With LDA, we obtain for alpha-CsHF2 a CBM effective mass of 0.48 m_e.

Calculations on cubic MgO (Fm-3m) (biaxially strained by +2% in the (111) plane, cell otherwise fixed) with HSE06@PBE yield a theoretical band gap of 6.0 eV. Experimentally, unstrained MgO (Fm-3m) has a band gap of 7.7 eV (approximate).

With GGA-PBEsol, we obtain for tetragonal Li2CN2 (I4/mmm) (uniaxial strain ε = +2% along [001]) a mean transverse strain ε_trans of -0.888 %.

With GGA-PBEsol, we obtain for L12 PdCu3 (remark: without LO-TO splitting) a top zone-centre optical mode of 250 cm^-1.

Calculations on B1 RbCl with GGA-PBE yield a theoretical band gap of 4.8 eV. Experiment gives RbCl (Fm-3m) a band gap of 8.2 eV (NaCl type).

With GGA-PBEsol, we obtain for NbWMo (P3m1) a formation energy from the elements of -0.1 eV per atom.

Calculations on hexagonal NbSeBr (P63mc) with HSE yield a theoretical band gap of 1.2 eV.

Calculations on rhombohedral TiMnCo3Sn2 (R3m) with r²SCAN yield a theoretical band gap of 0.0 eV.

With r²SCAN, we obtain for tetragonal Pt5HgP (P4/mmm) a K_0 of 218 GPa.

Calculations on ZrCo3Ni2 (P6/mmm) with GGA-PBE yield a theoretical density of 8.27 g cm⁻³, an energy above the convex hull of competing phases of 70 meV atom⁻¹, a cohesive energy of 5.33 eV per atom and a DOS at E_F of 1.11 per eV per atom.

Calculations on trigonal InGaSbAs(11-20) (P3m1) (slab thickness = 6.4 Å) with GGA-PBEsol yield a γ_surf of 0.4 J m⁻².

With HSE06@PBE, we obtain for rhombohedral Li16Sb2N8O (R-3) a theoretical smallest direct gap of 3.604 eV.

Calculations on cubic Li3Sb (Fm-3m) (biaxially strained by +1.6% in the (001) plane, cell otherwise fixed) with PBEsol+D3(BJ) yield a CBM effective mass of 0.36 m_e.

Calculations on tetragonal CeNH (P4/nmm) with r²SCAN yield a theoretical band gap of 1.3 eV.

Calculations on Li2CrO3 (Cm) with r2SCAN+U yield a theoretical density of 3.74 g cm⁻³ and an energy above the convex hull of competing phases of 143 meV atom⁻¹.

With r2SCAN+rVV10, we obtain for monoclinic SiF3 (P21/c) an average volume per atom of 14 A^3/atom.

Calculations on alpha-RbN3 with r²SCAN yield an electronic contribution to the dielectric constant of 2.51.

With HSE, we obtain for monoclinic K2AgF6 (C2/m) a theoretical lowest direct bandgap of 2.28 eV and a theoretical density of 3.53 g cm⁻³.

Calculations on rhombohedral KYS2 (R-3m) (at a pressure of 6 GPa) with GGA-PBE yield a theoretical band gap of 2.0 eV. As measured, KYS2 (R-3m) has a band gap of 4.01 eV (doped, band edge in photoluminescence excitation).

Calculations on Li2AlB2 (R-3m) with r2SCAN+rVV10 yield a theoretical density of 1.68 g cm⁻³, an energy above the convex hull of competing phases of 124 meV atom⁻¹, a cohesive energy of 4.02 eV per atom and a DOS at E_F of 0.25 per eV per atom.

Calculations on LiFeF4 (Pnc2) with r2SCAN+U yield a theoretical lowest direct bandgap of 3.55 eV.

With PET-OMAD-S (machine-learned potential), we obtain for trigonal GaBPSb (P3m1) (+3% (0001) biaxial strain) an energy difference ΔE with respect to the unstrained lattice of 21.62 meV atom⁻¹ and a ⟨σ_∥⟩ (tension positive) of 5.828 GPa.

With r²SCAN, we obtain for PdCrO2 delafossite an average volume per atom of 11 A^3/atom.

Calculations on rhombohedral ZrTiC (R3m) with r²SCAN yield a density of states N(E) averaged over approximately E_F ± 0.2 eV of 0.574 states/eV per atom and an average v_F of 3.241 10⁵ m/s.

Calculations on monoclinic CsTa(PO4)2 (P21/m) with a learned potential, harmonic, on a structure that the potential relaxed and DFT didn't yield a lowest Γ-point optical phonon frequency from a machine-learned potential (negative if imaginary) of 31 cm^-1, a highest Γ-point phonon frequency without LO-TO splitting (machine-learning potential) of 1283 cm^-1, a MLIP-predicted frequency of the softest cell-doubling mode (negative for an unstable mode) of 13 cm^-1, a most negative phonon frequency (MLIP, 0 if no imaginary modes) of 0 cm^-1, a highest phonon frequency from a machine-learned interatomic potential of 1314 cm^-1 and a MLIP-predicted mean phonon wavenumber of 473 cm^-1.

With GGA-PBE, we obtain for Li2WO4-IV (C2/c) an average volume per atom of 11 A^3/atom. When Li2WO4 (C2/c) is measured, the volume is 10.36 Å³/atom (diffraction).

With GGA-PBEsol, we obtain for hexagonal Au2AgSn (P-6m2) a formation energy from the elements of 0.0 eV per atom.

Calculations on Sr2CdWO6 (P21/c) with r²SCAN yield a formation energy from the elements of -2.6 eV per atom.

Calculations on trigonal CaNb2O6 (P-3) with an optimally tuned hybrid (PBE-based) yield a tuned short-range Hartree–Fock exchange fraction of 23.2 % and a spread of the Wannier function used for tuning of 1.13 Å².

Calculations on tetragonal KAgF4 (I4/mcm) with QSGW yield a theoretical band gap of 7.8 eV.

With GGA-PBEsol, we obtain for trigonal In2GaAs3 (P-3m1) (remark: doubtful) a density of states N(E) averaged over approximately E_F ± 0.2 eV of 0.493 states/eV per atom.

Calculations on tetragonal LiMnFe2O4 (I-4m2) with r²SCAN yield an average volume per atom of 10 A^3/atom.